Calculated properties

1. cubic Co5Ti3 in Im-3m: a learned potential, harmonic, at constant volume, without any electrons' part, on a structure that the potential relaxed and DFT didn't MLIP harmonic CV(298 K) 184.8 J/(mol K)
2. CsPu2F8 in C2/m: r2SCAN+U formation energy relative to the convex hull 0.0 meV per atom, density of states at the Fermi energy 0.69 per eV per atom, γ_band 17.8 mJ/(mol K²), density 7.09 g/cm³, Fermi-level DOS including spin-orbit effects 0.71 per eV per atom
3. rhombohedral Sc2GeP in R-3m: DFT (r2SCAN) formation energy relative to the convex hull 108 meV per atom, crystal binding energy relative to isolated atoms 5.02 eV/atom, density of states at the Fermi energy 0.35 per eV per atom, γ_band 3.28 mJ/(mol K²), density 4.06 g/cm³
4. LaCuS3 in R-3c: PBEsol+DMFT electronic specific heat coefficient Cel/T 4.685 mJ/(mol K²)
5. orthorhombic Bi2Pd8Sc in Immm: DFT (r2SCAN) formation energy relative to the convex hull 31 meV per atom, crystal binding energy relative to isolated atoms 4.21 eV/atom, density of states at the Fermi energy 0.33 per eV per atom, γ_band 8.6 mJ/(mol K²), density 11.24 g/cm³, ΔEf with SOC -0.418 eV/atom
6. Y5Os4Ge10 in P4/mbm: DFT (r2SCAN) formation energy relative to the convex hull 7 meV per atom, crystal binding energy relative to isolated atoms 5.43 eV/atom, density of states at the Fermi energy 0.53 per eV per atom, γ_band 23.8 mJ/(mol K²), density 8.75 g/cm³, ΔEf with SOC -0.594 eV/atom
7. tetragonal V2Te in P4/nmm: PBEsol+DMFT electronic specific heat coefficient Cel/T 9.627 mJ/(mol K²)
8. monoclinic GaPd5 in C2/m: DFT (r2SCAN) formation energy relative to the convex hull 25 meV per atom, crystal binding energy relative to isolated atoms 4.22 eV/atom, density of states at the Fermi energy 0.63 per eV per atom, γ_band 8.88 mJ/(mol K²), density 11.28 g/cm³
9. AgAs in P212121: DFT (r2SCAN) formation energy relative to the convex hull 89 meV per atom, crystal binding energy relative to isolated atoms 2.78 eV/atom, density of states at the Fermi energy 0.06 per eV per atom, γ_band 0.28 mJ/(mol K²), density 7.41 g/cm³
10. CaAl2C2 in P-3m1: PET-OMAD-S (machine-learned potential) absolute entropy at 298.15 K 75.00 J/(mol K)
11. Pt3AuZn6 in P21/m: DFT (r2SCAN) formation energy relative to the convex hull 48 meV per atom, crystal binding energy relative to isolated atoms 3.37 eV/atom, density of states at the Fermi energy 0.27 per eV per atom, γ_band 6.4 mJ/(mol K²), density 13.47 g/cm³, ΔEf with SOC -0.417 eV/atom
12. orthorhombic AlSrSi2 in Pnma: DFT (r2SCAN) formation energy relative to the convex hull 89 meV per atom, crystal binding energy relative to isolated atoms 3.97 eV/atom, density of states at the Fermi energy 0.21 per eV per atom, γ_band 1.92 mJ/(mol K²), density 3.24 g/cm³
13. orthorhombic Zn5Cu2Ca in Immm: DFT (r2SCAN) formation energy relative to the convex hull 81 meV per atom, crystal binding energy relative to isolated atoms 2.30 eV/atom, density of states at the Fermi energy 0.38 per eV per atom, γ_band 7.20 mJ/(mol K²), density 6.27 g/cm³
14. tetragonal SnRh5Sc2B2 in P4/mbm: DFT (r2SCAN) formation energy relative to the convex hull 0.0 meV per atom, crystal binding energy relative to isolated atoms 5.99 eV/atom, density of states at the Fermi energy 0.20 per eV per atom, γ_band 4.7 mJ/(mol K²), density 8.96 g/cm³, ΔEf with SOC -0.898 eV/atom
15. MoPtPdCu in F-43m, on the lattice of CoPtPdCu: PBEsol+DMFT electronic specific heat coefficient Cel/T 12.352 mJ/(mol K²)
16. tetragonal Ru2MoV in P4/mmm: DFT (r2SCAN) formation energy relative to the convex hull 80 meV per atom, crystal binding energy relative to isolated atoms 5.84 eV/atom, density of states at the Fermi energy 0.54 per eV per atom, γ_band 5.08 mJ/(mol K²), density 10.32 g/cm³
17. tetragonal LaSbSe in P4/nmm: r2SCAN+rVV10 crystal binding energy relative to isolated atoms 5.02 eV/atom, density of states at the Fermi energy 0.08 per eV per atom, γ_band 0.60 mJ/(mol K²), density 6.75 g/cm³, ΔEf with SOC -1.777 eV/atom
18. orthorhombic Al8Mg3La3 in Immm: DFT (r2SCAN) formation energy relative to the convex hull 13 meV per atom, crystal binding energy relative to isolated atoms 3.64 eV/atom, density of states at the Fermi energy 0.41 per eV per atom, γ_band 13.6 mJ/(mol K²), density 3.72 g/cm³
19. monoclinic SbTeSe in C2/m: r2SCAN+rVV10 vibrational entropy S_vib at T = 50 K 28.2 J/(mol K), vibrational entropy S_vib at T = 100 K 63.6 J/(mol K), vibrational entropy S_vib at T = 200 K 109.8 J/(mol K), vibrational entropy S_vib at T = 298 K 138.3 J/(mol K), vibrational entropy S_vib at T = 600 K 189.9 J/(mol K), vibrational entropy S_vib at T = 1000 K 228.0 J/(mol K)
20. trigonal HfCu2As2 in P-3m1: DFT-PBEsol lowest optical-branch frequency at the BZ center (negative for an imaginary mode) 88.28 1/cm, average linear thermal expansion coefficient at room temperature 12.34 ppm/°C, Grüneisen parameter at room temperature 1.970, isobaric heat capacity at room temperature 121.70 J/(mol K), absolute entropy at 298.15 K 188.75 J/(mol K)
21. amorphous Ge22Sb18Se60: r2SCAN+rVV10 (remark: a learned potential made the glass) phonon entropy at room temperature 5.04 k_B per atom, zero-point energy (ZPE) 25.3 meV per atom
22. monoclinic GeTa2O6 in Cc: DFT (r2SCAN) equilibrium volume at room temperature 12.73 Å3/atom, theoretical density at a temperature of 300 K 7.69 g/cm³, static bulk modulus 122 GPa, bulk modulus K at T = 0 K 120 GPa, bulk modulus K at room temperature 120 GPa, Cp(300 K) 172.8 J/(mol K)
23. Fe6Sc2N in P4/mmm, on the lattice of Fe6Ga2N: PBEsol+DMFT electronic specific heat coefficient Cel/T 109.44 mJ/(mol K²)
24. cubic RuTmBa2O6 in Fm-3m: DFT (r2SCAN) constant-volume heat capacity (Cv, 50 K) 46 J/(mol K), constant-volume heat capacity (Cv, 100 K) 106 J/(mol K), constant-volume heat capacity (Cv, 200 K) 173 J/(mol K), constant-volume heat capacity (Cv, 298 K) 205 J/(mol K), constant-volume heat capacity (Cv, 600 K) 236 J/(mol K), constant-volume heat capacity (Cv, 1000 K) 244 J/(mol K)
25. tetragonal InAu2CuTe4 in I-42m: r2SCAN+rVV10 formation energy relative to the convex hull 83 meV per atom, crystal binding energy relative to isolated atoms 3.18 eV/atom, density of states at the Fermi energy 0.56 per eV per atom, γ_band 10.56 mJ/(mol K²), density 7.62 g/cm³, ΔEf with SOC -0.120 eV/atom
26. rhombohedral ZnCo2Y in R3m, (11-20) slab, 6.0 Å film: PBEsol+DMFT electronic specific heat coefficient Cel/T 38.604 mJ/(mol K²)
27. rhombohedral Ta3MnMg4N8 in R-3m: DFT (r2SCAN) formation energy relative to the convex hull 64 meV per atom, crystal binding energy relative to isolated atoms 5.70 eV/atom, density of states at the Fermi energy 0.30 per eV per atom, γ_band 11.4 mJ/(mol K²), density 8.06 g/cm³, ΔEf with SOC -1.185 eV/atom
28. alpha-Ga4GeO8: DFT (r2SCAN) equilibrium volume at room temperature 10.95 Å3/atom, theoretical density at a temperature of 300 K 5.60 g/cm³, static bulk modulus 167 GPa, bulk modulus K at T = 0 K 164 GPa, bulk modulus K at room temperature 163 GPa, Cp(300 K) 237 J/(mol K) [expt.: volume = 10.84 Å³/atom (diffraction)]
29. orthorhombic Ca2CuO3 (dicalcium cuprate) in Immm: DFT (r2SCAN) lowest optical-branch frequency at the BZ center (negative for an imaginary mode) 165.5 1/cm, average linear thermal expansion coefficient at room temperature 11.94 ppm/°C, Grüneisen parameter at room temperature 1.558, isobaric heat capacity at room temperature 126.90 J/(mol K), absolute entropy at 298.15 K 125.28 J/(mol K)
30. monoclinic Al14Sr13 in C2/m: DFT (r2SCAN) formation energy relative to the convex hull 27 meV per atom, crystal binding energy relative to isolated atoms 2.97 eV/atom, density of states at the Fermi energy 0.40 per eV per atom, γ_band 25.4 mJ/(mol K²), density 3.12 g/cm³
31. monoclinic Rh5Ni5Fe2 in C2/m: DFT (r2SCAN) formation energy relative to the convex hull 53 meV per atom, crystal binding energy relative to isolated atoms 5.02 eV/atom, density of states at the Fermi energy 0.80 per eV per atom, γ_band 22.6 mJ/(mol K²), density 10.25 g/cm³
32. monoclinic TiSb3P in Pm, +3% uniaxial strain along [010]: PBEsol+DMFT electronic specific heat coefficient Cel/T 10.730 mJ/(mol K²)